First-principles data

r2SCAN gives NbMn4Rh (F-43m) an avg. Bader charge (Nb) of 0.99 e, an avg. Bader charge (Mn) of 0.00 e and an avg. Bader charge (Rh) of -0.97 e.

optB88-vdW gives V3W5 (Im-3m) an E_form of -0.09 eV per atom.

r2SCAN predicts that Y2Hf2O7 pyrochlore has a static dielectric constant ε_0 of 35.9.

r2SCAN gives CaAu8Sn3 (R3m) a N_3d(E_F) of Ca in states/(eV·Ca atom) of 0.16, a N_5d(E_F) of Au in states/(eV·Au atom) of 0.062, a N_5s(E_F) of Sn in states/(eV·Sn atom) of 0.095 and a N_5p(E_F) of Sn in states/(eV·Sn atom) of 0.44.

r2SCAN gives the AuSiAs(11-23) surface (R3m) a surface energy per unit area of 0.75 J/m2.

r2SCAN predicts that La2Si2O7 (P1) (remark: signs depend on the cell's orientation) has a r12 Pockels coefficient of 0.55 pm/V, a r31 Pockels coefficient of 0.43 pm/V, a r53 Pockels coefficient of 0.35 pm/V, a r32 Pockels coefficient of 0.34 pm/V, a r61 Pockels coefficient of 0.20 pm/V and a r63 Pockels coefficient of 0.19 pm/V.

r2SCAN gives the EuIn4(110) surface (C2/m) (8.8-Å-thick slab) a near-Fermi-level density of states (DOS, window half-width ≈ 0.2 eV) of 0.515 states/eV per atom, a spin polarization around the Fermi energy of 48.72 % and a maximum spin magnetic moment on a single atom of 7.015 μB.

HSE06 gives Y2FeZnC (P4/mmm) (+2.4% strain applied along the [110] axis) (remark: without LO-TO splitting) an ω_max(Γ) of 688 1/cm.

r2SCAN with HSE06 band edges gives a Si-on-As substitution (SiAs) in AuAsO4 (C2/c) a ZPL energy for electron capture by the 0 charge state of 2.13 eV, a relaxation energy for electron capture in charge state 0 of 0.28 eV, an average vibrational quantum for electron capture by a centre of charge 0 of 55 meV, a lower limit on the Huang–Rhys factor for electron capture by a center of charge 0 of 5.0, a classical nonradiative multiphonon (NMP) barrier for electron capture in charge state 0 of 3.11 eV and a photoluminescence peak energy for radiative recombination of a conduction-band electron with the defect in charge state 0 of 1.86 eV.

r2SCAN gives Ba2MoO5 (P1) (remark: signs depend on the cell's orientation) a piezo constant e11 of -0.27 C/m², a piezo constant e12 of -0.01 C/m², a piezo constant e13 of -0.01 C/m², a piezo constant e14 of 0.01 C/m², a piezo constant e15 of 0.00 C/m² and a piezo constant e16 of 0.00 C/m².

r2SCAN predicts that La2Rh2Au3 (C2/m) (remark: metallic, and in good metals electrons carry most of the heat) has a ratio of bulk to shear moduli (K/G) of 3.70, a compressional wave velocity of 3.42 km s⁻¹, a shear-wave speed c_s of 1.53 km s⁻¹, a v_m of 1.72 km s⁻¹, a Debye temperature of 185 K and a minimum phonon thermal conductivity of 0.47 W/(m·K).

r2SCAN predicts that TlAgMoO4 (P2_1/m) has a shortest Mo–O bond length of 1.75 Å, a shortest Ag–O bond length of 2.37 Å and a shortest Tl–O bond length of 2.48 Å.

r2SCAN+rVV10 gives the tetragonal NbAs(001)/cubic Rh(111) interface, lattice match 3 a minimum interfacial distance of 2.50 Å and a Φ(NbAs) − Φ(Rh) of -0.913 eV.

r2SCAN+rVV10 gives non-crystalline (HfO2)0.54(La2O3)0.226(Al2O3)0.182(Ta2O5)0.051 (remark: a learned potential made the glass) a high-frequency relative permittivity (ε_∞) of 3.92 and a relative permittivity ε_r (static) of 19.0.

r2SCAN predicts that Cd3Hg3Se2Te4 (Cm) (remark: without LO-TO splitting) has an ω_max(Γ) of 173 1/cm.

r2SCAN+U predicts that GaMoO3 (R3m) has an E_form of -2.06 eV per atom.

r2SCAN gives Sc2RuPtGa4 (Amm2) a ρλ product along the least favorable axis of 19.3 ×10⁻¹⁶ Ω m².

r2SCAN predicts that Cu3B7O13I boracite has an atomic volume of 9.0 Å³/atom. In experiments on it, the volume is 9.05 Å³/atom (diffraction).

HSE06 gives a Zn-on-Ga substitution (ZnGa) in Mg2GaSbN4 (Pmn2_1) an acceptor ionization energy (-1/0) of 0.62 eV and an acceptor level (-1/0) below E_c of 2.02 eV.

PBEsol gives Nb3WC4 (Pmmn) a rigidity modulus of 197 GPa and a Young's modulus of 495 GPa.

PBEsol predicts that In2SiO (R-3m) (remark: without LO-TO splitting) has an ω_max(Γ) of 484 1/cm.

r2SCAN predicts that Sc2ZrTaN5 (Cmc2_1) has an atomic volume of 11.5 Å³/atom.

r2SCAN predicts that SrLaB12 (P4/mmm) has a compression modulus of 168 GPa.

r2SCAN predicts that ScAu5Zn6 (Immm) has a real part ε_1 of the complex permittivity for 633 nm light of -15 and an imaginary part of the dielectric function at 633 nm of 31.

HSE06 gives a N-on-C substitution (NC) in Nb4InC2Se (P-6m2) (25% N doping) a near-Fermi-level density of states (DOS, window half-width ≈ 0.4 eV) of 0.359 states/eV per atom.

r2SCAN predicts that YbClF (P4/nmm) has a convex hull distance ΔE_hull of 0.0 meV per atom, a cohesive energy per atom of 4.78 eV per atom, a density of 7.34 g cm⁻³ and an E_form (SOC) of -3.337 eV per atom.

r2SCAN gives Mn3Pd7Cu2 (Fmmm) a principal component of the electric field gradient at the copper site of -1.72 ×10²¹ V/m², a Cu quadrupolar asymmetry parameter η_Q of 0.14, a magnitude of C_Q(Cu) of 9.12 MHz and a highest zero-field quadrupole resonance frequency of the Cu nuclei of 4.58 MHz.

PET-OMAD-S (machine-learned potential) predicts that LaNi2P2 (I4/mmm) has a compression modulus of 120 GPa.

r2SCAN gives MgCoGa (Pmmm) a density of states at the Fermi level of 0.019 per eV per atom.

r2SCAN gives VFe2Co (F-43m) a magnetization M of 1.44 μB per atom.

r2SCAN predicts that La2Ir3Ga (R-3m) has a DOS at E_F with SOC of 0.38 per eV per atom.

HSE06 gives MoBO4 (I-4) a calculated energy band gap of 2.11 eV.